{"formula": "Hf4SSe4Te3", "sg": "P1, no. 1", "case": "neutral missing Se atom (site 2 of 4), 24-atom cell", "xc": "HSEsol", "average DOS within approximately ±0.4 eV of the Fermi level [states/eV per atom]": 0.234}
{"formula": "CrTa2Te6", "sg": "C2/m, no. 12", "xc": "HSE06", "computed bandgap energy [eV]": 0.00}
{"formula": "orthorhombic Np", "xc": "r2SCAN", "energy below which phonons contribute half of the electrical resistivity at 77 K [meV]": 12}
{"formula": "AgBi2TaO6", "sg": "P21/c, no. 14", "xc": "r2SCAN", "V/N [Å3/atom]": 14.8}
{"formula": "AgBO2", "sg": "I-42d, no. 122", "xc": "r2SCAN", "remark": "signs depend on the cell's orientation", "linear EO (Pockels) coefficient r63 [pm/V]": 1.34, "linear EO (Pockels) coefficient r41 [pm/V]": 0.71}
{"formula": "In4S2Te3Se", "sg": "P1, no. 1", "case": "+2% biaxial strain in the (010) plane, other dimensions held", "xc": "HSE06", "average nearest-neighbor distance [Å]": 2.562, "shortest Te nearest-neighbour distance [Å]": 2.820, "longest Te–neighbour distance in the first coordination sphere [Å]": 2.863}
{"formula": "Na5Y4Si4O16F", "sg": "I-4", "xc": "PBEsol ΔSCF, scaled to measurement", "estimated lowest 4f→5d absorption energy of Ce³⁺ [eV]": 3.72}
{"formula": "fresnoite-type K2V3O8", "xc": "r²SCAN+U", "⟨q_Bader⟩(K) [e]": 0.89, "⟨q_Bader⟩(V) [e]": 2.22, "⟨q_Bader⟩(O) [e]": -1.06}
{"formula": "Hf2TiMoN2", "sg": "Amm2", "xc": "r2SCAN", "average DOS within approximately ±0.2 eV of the Fermi level [states/eV per atom]": 0.486}
{"formula": "4H-SiC", "case": "C-B pair (C(i)–B(Si))", "xc": "HSE06", "remark": "shallow levels aren't counted", "highest charge state in which the defect is stable [e]": 1, "lowest stable charge state [e]": -1}
{"formula": "ordered Hf0.75Zr0.25O2", "sg": "I-42m, no. 121", "case": "Bi replacing Zr, 1 in 5", "xc": "vdW-DF-cx", "cell spin magnetic moment [μ_B]": 1, "largest local magnetic moment (spin contribution) [μ_B]": 0.171}
{"formula": "MoI3(10-10) slab", "sg": "P63/mcm, no. 193", "xc": "r²SCAN+U+rVV10", "surface ionization energy [eV]": 6.22}